{"formula": "Al2AsP", "sg": "P-4m2", "xc": "DFT (r2SCAN)", "calculated bandgap [eV]": 1.60}
{"formula": "omeiite (OsAs2)", "sg": "Pnnm", "xc": "DFT (PBEsol)", "ρ_calc [g/cm3]": 11.16, "mean distance to the closest neighbouring atom [angstrom]": 2.442, "a-axis length [angstrom]": 5.428, "cell length b [angstrom]": 6.194, "c-axis length [angstrom]": 3.010, "average distance from the As site to its 6 nearest neighbors [angstrom]": 2.654, "lab value": "density = 11.21 g/cm³ (omeiite), a = 5.406, b = 6.175, c = 2.994 Å (298 K, diffraction, on the paper's own axes)"}
{"formula": "stishovite (SiO2)", "case": "(110) surface, 14.7-Å-thick slab", "xc": "DFT (r2SCAN)", "valence band maximum below the vacuum level [eV]": 8.20, "lab value": "SiO2 (amorphous): surface ionisation energy = 9.4 eV"}
{"formula": "LiVN2", "sg": "R-3m", "xc": "DFT (r2SCAN)", "ρ_calc [g/cm3]": 4.09, "energy above the convex hull of competing phases [meV/atom]": 91, "E_coh [eV atom⁻¹]": 4.88}
{"formula": "CaZnSi", "sg": "P63/mmc", "xc": "r²SCAN, from the Fermi surface", "⟨ωp⟩ [eV]": 1.54}
{"formula": "Cu2SO4", "sg": "Fddd", "case": "two-dimensional crystal, 2-layer-thick film", "xc": "rVV10", "cleavage energy Ecl [J/m²]": 0.52}
{"formula": "Al3GaO6", "sg": "R3", "xc": "DFT (PBEsol)", "remark": "doubtful: it includes the strain energy of another functional's geometry", "ΔHf [eV atom⁻¹]": -2.77}
{"formula": "HfSTe", "sg": "P3m1", "case": "two-dimensional crystal, 2-layer-thick film", "xc": "rev-vdW-DF2", "remark": "doubtful", "work function [eV]": 4.71}
{"formula": "In2AlF9", "sg": "P321", "xc": "DFT (r2SCAN)", "maximum d33 over all orientations [pC/N]": 3.6, "maximum e33 over all orientations [C/m2]": 0.28, "max. g33 over all orientations [mV m/N]": 69.0, "hydrostatic charge constant (dh) [pC/N]": 0.0, "maximum shear-mode piezoelectric charge coefficient [pC/N]": 7.3}
{"formula": "LiLaTi2O6", "sg": "R3", "xc": "DFT (r2SCAN)", "ρ_calc [g/cm3]": 4.39, "energy above the convex hull of competing phases [meV/atom]": 46, "E_coh [eV atom⁻¹]": 6.51}
{"formula": "K3Mo2F9", "sg": "R3m", "xc": "DFT (PBE)", "ρ_calc [g/cm3]": 3.42, "energy above the convex hull of competing phases [meV/atom]": 16, "E_coh [eV atom⁻¹]": 4.42}
{"formula": "HoLuS3", "sg": "R3c", "xc": "r²SCAN+rVV10", "ρ_calc [g/cm3]": 6.01, "energy above the convex hull of competing phases [meV/atom]": 20}
{"formula": "PaCO", "sg": "C2/m", "xc": "DFT (r2SCAN)", "ρ_calc [g/cm3]": 10.78, "energy above the convex hull of competing phases [meV/atom]": -39, "E_coh [eV atom⁻¹]": 7.76, "electronic DOS g(EF) [per eV per atom]": 0.26}
{"formula": "B1 NaCl", "xc": "PBEsol+D3(BJ)", "atomic volume [Å³ per atom]": 20.9, "lab value": "volume = 22.43 Å³/atom (diffraction)"}
{"formula": "bcc K", "xc": "DFT (PBEsol)", "remark": "doubtful", "a-axis length [angstrom]": 5.210, "mean distance to the closest neighbouring atom [angstrom]": 4.512, "shortest interatomic distance involving K [angstrom]": 4.512, "lab value": "a = 5.23 Å"}
{"formula": "Ba2LuPaO6", "sg": "Fm-3m", "xc": "DFT (PBE)", "calculated bandgap [eV]": 3.30}
{"formula": "Sc2B3", "sg": "R-3m", "xc": "r²SCAN, from the Fermi surface", "⟨ωp⟩ [eV]": 4.28}
{"formula": "Li2BeO2", "sg": "Iba2", "xc": "DFT (r2SCAN)", "net magnetic moment μ [μ_B/atom]": 0.00}
{"formula": "FeNiO2", "sg": "Fd-3m", "xc": "DFT (PBE)", "remark": "not the ground state", "mean density of states in a window of roughly ±0.4 eV centred on EF [states/eV per atom]": 1.433, "spin polarization around the Fermi energy [%]": -35.47, "maximum local spin moment [μB]": 3.293}
{"formula": "InGa3P4", "sg": "P-4m2", "xc": "DFT (PBEsol)", "remark": "without LO-TO splitting", "top zone-centre optical mode [1/cm]": 368}
{"formula": "delta′-NbN", "sg": "P6_3/mmc", "xc": "PET-MAD-S 1.6 (machine-learned potential)", "Voigt–Reuss–Hill shear modulus [GPa]": 180.2, "E_Hill [GPa]": 431.9, "elastic stiffness coefficient c11 [GPa]": 480.4, "elastic stiffness coefficient c12 [GPa]": 168.6, "elastic stiffness coefficient c13 [GPa]": 64.70, "elastic stiffness coefficient c33 [GPa]": 589.6, "lab value": "NbN (phase not stated): shear modulus = 156 GPa (isotropic average); NbN (ε, hexagonal, P63/mmc): Young's modulus = 480 GPa"}
{"formula": "Pd6CdAl", "sg": "P4/mmm", "xc": "DFT (r2SCAN)", "ρ_calc [g/cm3]": 10.60, "E_coh [eV atom⁻¹]": 4.12, "electronic DOS g(EF) [per eV per atom]": 0.488}
{"formula": "InAlP2", "sg": "P3m1", "case": "+1.6% biaxial strain in the (0001) plane, other dimensions held", "xc": "GW (G0W0@PBE)", "calculated bandgap [eV]": 2.19, "lab value": "Al0.5In0.5P (alloy, F-43m): smallest direct gap = 2.69 eV (film, 5 K)"}
{"formula": "Ti3Ga", "sg": "Pm-3m", "xc": "DFT (r2SCAN)", "ρ_calc [g/cm3]": 5.51, "electronic DOS g(EF) [per eV per atom]": 0.879}
{"formula": "LiMo2O4", "sg": "P-1", "xc": "r²SCAN+U", "ρ_calc [g/cm3]": 5.83, "energy above the convex hull of competing phases [meV/atom]": 51}
{"formula": "EuB6", "sg": "Pm-3m", "xc": "DFT (PBEsol)", "lowest zone-centre optic mode frequency (negative when imaginary) [1/cm]": 140.5}
{"formula": "SrCuTeF", "sg": "P4/nmm", "xc": "hybrid DFT (HSE06)", "calculated minimum direct energy gap [eV]": 2.54}
{"formula": "zinc-blende BeS", "case": "ε_[111] = -3%, uniaxial", "xc": "r²SCAN0", "calculated bandgap [eV]": 4.75, "lab value": "unstrained BeS (F-43m): band gap = 5.5 eV"}
{"formula": "InAlN2", "sg": "R3m", "case": "-0.8% equibiaxial strain in (0001)", "xc": "PET-OMAD-S (machine-learned potential)", "atomic volume [Å³ per atom]": 12.8}
{"formula": "SmAgSb2", "sg": "P4/nmm", "xc": "the Hubbard-I limit (on PBEsol, with multiplets scaled to measurement)", "position of the empty 4f level relative to EF [eV]": 1.07, "rare-earth valence (Hubbard-I)": 3}
{"formula": "Na2FeO3", "sg": "P-1", "xc": "PBEsol+DMFT at 600 K", "proportion of states on the magnetic ions at that gap's poorer edge [%]": 42}
{"formula": "TaWMoAs3", "sg": "P3m1", "case": "using the TaWMoP3 cell parameters", "xc": "DFT (r2SCAN)", "ρλ along the c-axis [10⁻¹⁶ Ω m²]": 10.72}